Simulation summary

Zr6ZnGa (Pm-3, cubic) by r²SCAN => ⟨V_Bader⟩(Zr) 19.5 Å³, ⟨V_Bader⟩(Zn) 23.4 Å³, ⟨V_Bader⟩(Ga) 25.3 Å³
NbCu2 (I4/mmm, tetragonal) by HSE => electronic density of states near the Fermi level (within about 0.2 eV) 0.655 states/eV per atom, average electron speed at the Fermi level 5.762 10⁵ m/s, VRH shear modulus G 49.49 GPa, Young's modulus (Voigt–Reuss–Hill average) 133.6 GPa, C11 210.8 GPa, C12 119.5 GPa
CoPO4 (Cmcm, orthorhombic) by r2SCAN+U => ratio of bulk modulus to shear modulus 1.41, v_l 7.05 km s⁻¹, S-wave velocity V_S 4.25 km s⁻¹, Debye sound velocity v_D 4.70 km s⁻¹, θ_Debye 637 K, lower limit of lattice thermal conductivity 1.8 W/m-K
wurtzite GaAs (P63mc) by r2SCAN shifted to the HSE06 gap => n_o(589 nm) 3.56, n (E ∥ c, λ = 589 nm) 3.66 [experiment: GaAs (F-43m): refractive index = 3.5 (near infrared); GaAs (zincblende, F-43m): refractive index = 3.4 (300 K)]
P2Se5 (P21/c) by PBE+D3 => V/N 24.9 A^3/atom [experiment: volume = 26.97 Å³/atom (295 K, diffraction)]
CsCuS4 (P-1, triclinic) by r2SCAN+rVV10 shifted to the HSE06 gap => computed optical absorption onset relative to E_g 0.10 eV, absorption threshold for vertical transitions at α = 10 μm⁻¹ 2.69 eV, direct optical absorption coefficient α at λ = 589 nm 0.00 per μm, theoretical maximum power conversion efficiency of a 0.5 μm thick solar cell from direct absorption 15.5 %
ordered Cs0.5Rb0.5LaO2 (P-6m2, hexagonal), under biaxial strain of +1.5% in the (0001) plane by HSE => computed minimum vertical band gap 4.526 eV
Pd2Au4Bi3 (C2/m) by r²SCAN => V/N 20.6 A^3/atom
C16H15ClN2OS (P-1, triclinic) by r2SCAN+rVV10 => enthalpy of formation -0.11 eV/atom
Rb3SnO3(NH2) (P-1) by r²SCAN => energy gain upon hole self-trapping 0.784 eV, self-trapped hole (STH) level above E_v 1.88 eV
Cd3O2Cl2 (P21/c), electrons by r2SCAN with spin–orbit coupling => S (900 K, doping 1e+18 cm⁻³) -458 uV/K, S (900 K, doping 1e+19 cm⁻³) -264 uV/K, S (900 K, doping 1e+20 cm⁻³) -102 uV/K
K2InNpBr8 (P2/m, monoclinic) by r2SCAN+rVV10 => nearest-neighbour bond length d(In–Br) 2.58 Å, nearest-neighbour bond length d(Np–Br) 2.83 Å, nearest-neighbour bond length d(K–Br) 3.13 Å
49.1TiO2-17Al2O3-33.9HfO2 glass (mol%) by r2SCAN+rVV10 (remark: a learned potential made the glass) => volumetric mass density 5.52 g cm⁻³
Cs3CeNp3S8 (R-3m, rhombohedral) by r2SCAN+rVV10 => unsigned on-site spin magnetic moment (Ce, w/ SOC) 0.71 Bohr magnetons, unsigned on-site spin magnetic moment (Np, w/ SOC) 3.34 Bohr magnetons, total spin magnetization with SOC 11.60 μB per formula unit
MnFeOTe (P21/m, monoclinic) by r²SCAN => mean Bader charge on manganese atoms 1.35 e, mean Bader charge on iron atoms 0.65 e, mean Bader charge on oxygen atoms -1.31 e, mean Bader charge on tellurium atoms -0.69 e
ordered Ta0.5Nb2.5C2 (C2/m, monoclinic) by r²SCAN => enthalpy of formation -0.61 eV/atom
C10H8O6Pb (C2/c) by r2SCAN+rVV10 => ratio of bulk modulus to shear modulus 1.93, v_l 3.73 km s⁻¹, S-wave velocity V_S 2.07 km s⁻¹, Debye sound velocity v_D 2.30 km s⁻¹, θ_Debye 323 K, lower limit of lattice thermal conductivity 0.97 W/m-K
Cd3GaO4 (Pmn21, orthorhombic) by HSE => net magnetic moment μ 0.00 μB per atom
wurtzite GaP (P63mc), +1% biaxial strain in the (11-20) plane by r²SCAN => V/N 20.6 A^3/atom [experiment: unstrained GaP (F-43m): volume = 20.24 Å³/atom (diffraction)]
Ba2In5P5 (Pnma, orthorhombic), (001) surface, top layer Ba2InP, then InP, In and P, from the bulk band edges by r2SCAN+rVV10 => CBM depth below vacuum 2.46 eV
PbCu2MoO6 (Pbca, orthorhombic) by r2SCAN+U => bulk modulus B_0 53 GPa
RuSeS (P213, cubic) by HSE => computed smallest direct gap 1.71 eV, computed SOC-corrected band gap 1.41 eV
ordered RbAuSe0.25S0.75 (Imm2, orthorhombic) by GGA-PBEsol => enthalpy of formation -0.72 eV/atom
Sc3FeRh4 (P4/mmm) by r²SCAN => fractional change in magnetic moment per fractional change in volume 0.49, incompressibility K 158 GPa